HSE06 run on Ca3TaN3 in Cmcm finished: calculated band gap = 1.22 eV
r2SCAN run on tetragonal YIr4B4 in No. 86 finished: states at Fermi level with spin-orbit coupling = 0.25 per eV per atom, cohesive energy with spin-orbit coupling = 6.65 eV/atom
optB86b-vdW run on trigonal ZrTaSe2Te2 in No. 164, 1 GPa finished: density of states within about 0.2 eV of the Fermi level = 0.487 states/eV per atom
r2SCAN+rVV10 run on trigonal Cs3KAu6S5 in No. 157 finished: electron mass (in the ab plane) = 0.82 m_e, electron mass (along c) = 0.78 m_e
r2SCAN run on trigonal ordered Ba0.5Sr0.5CuAs in No. 164 finished: shear modulus = 41.6 GPa, Young's modulus = 102 GPa, Poisson ratio = 0.22, density = 5.87 g/cm³, hydrostatic bulk modulus = 60.0 GPa, universal anisotropy index = 0.21
r2SCAN+rVV10 run on Si2Te3 in P-31m, at 300 K finished: frequency below which heat is carried (50%) = 37 cm-1, frequency below which heat is carried (90%) = 65 cm-1
r2SCAN run on tetragonal Pd5GeSb in No. 123 finished: states at the Fermi level = 0.38 per eV per atom
r2SCAN run on TiAl2 on a CdTe(110) substrate finished: interface energy = 1.10 J/m²
r2SCAN+rVV10 with HSE06 band edges run on SiO2(110) [I-42d]/monoclinic BiO2(111) junction finished: valence offset (film less substrate) = -0.776 eV, conduction offset (film less substrate) = 4.74 eV
r2SCAN run on hexagonal LaNiAs in No. 194 finished: mean Bader basin volume (La) = 21.4 Å³, mean Bader basin volume (Ni) = 16.4 Å³, mean Bader basin volume (As) = 23.8 Å³
r2SCAN run on trigonal K2LiCoH6 in No. 164 finished: rms displacement along one axis at 298 K (K) = 0.149 Å, rms displacement along one axis at 298 K (Li) = 0.138 Å, rms displacement along one axis at 298 K (Co) = 0.112 Å, rms displacement along one axis at 298 K (H) = 0.175 Å
r2SCAN run on GdRuSi in P4/nmm, 155Gd Mössbauer spectrum finished: isomer shift against a source in SmPd3 (Gd) = 0.37 mm/s, quadrupole coupling (Gd) = -2.87 mm/s, field gradient Vzz (Gd) = -6.51 ×10²¹ V/m², field gradient's asymmetry (Gd) = 0.00
r2SCAN+U run on triclinic FeVO4 in P-1 finished: distance to the next valence band of its spin = 0.02 eV
LDA run on Hg2CuTi-type Ti2CoSi finished: density of states within about 0.2 eV of the Fermi level = 0.878 states/eV per atom, mean Fermi velocity = 1.385 10⁵ m/s, spin polarisation near the Fermi level = 27.17 %, shear modulus (Hill average) = 50.10 GPa, Young's modulus (Hill average) = 137.4 GPa, elastic constant C11 = 245.1 GPa
r2SCAN run on TiCr2B4 in Immm, (001) surface finished: work function = 3.88 eV
r2SCAN run on tetragonal Mg2Pd5P2 in No. 123, Ag substitutional on Pd (Ag_Pd) (14-fold site), substitution level 1/20 finished: substitution energy = 0.70 eV
r2SCAN run on orthorhombic ScUS3 in No. 63 finished: energy above hull = 0.0 meV/atom, cohesive energy = 5.77 eV/atom, density = 5.94 g/cm³, formation energy with spin-orbit coupling = -2.079 eV/atom
r2SCAN with HSE06 band edges run on orthorhombic PtGeSe in No. 29, Ge vacancy (V_Ge) finished: transition level above valence band (+2/+1) = 0.69 eV, transition level below conduction band (+2/+1) = 0.16 eV, transition level above valence band (+1/0) = 0.85 eV, transition level below conduction band (+1/0) = 0.00 eV
r2SCAN run on monoclinic Co7Ga3 in No. 12 finished: density = 8.93 g/cm³, energy above competing phases = 4 meV/atom, cohesive energy = 4.27 eV/atom, states at Fermi level = 0.48 per eV per atom
r2SCAN+U run on tetragonal LaNiO3 in No. 140 finished: interband ε2 (3 eV) = 2.6, interband ε2 (5 eV) = 1.1
r2SCAN run on Ca2MgWO6 in C2/m finished: r2SCAN gap without the coupling = 3.64 eV
r2SCAN0 run on kalininite (zinc thiochromite) finished: net moment = 0.86 μB/atom; vs experiment: saturation moment per atom 0.8571 μB (single crystal, in a saturating field, 1.5 K, pulsed-field magnetisation)
r2SCAN run on orthorhombic ScFeIn2 in No. 63 finished: states at the Fermi level per eV per atom of its element (Sc 3d) = 0.66, states at the Fermi level per eV per atom of its element (Fe 3d) = 0.86, states at the Fermi level per eV per atom of its element (In 5s) = 0.021, states at the Fermi level per eV per atom of its element (In 5p) = 0.24
r2SCAN run on trigonal Sc2HfIr2 in No. 164 finished: mean interband ε2 from 800 to 2500 nm = 12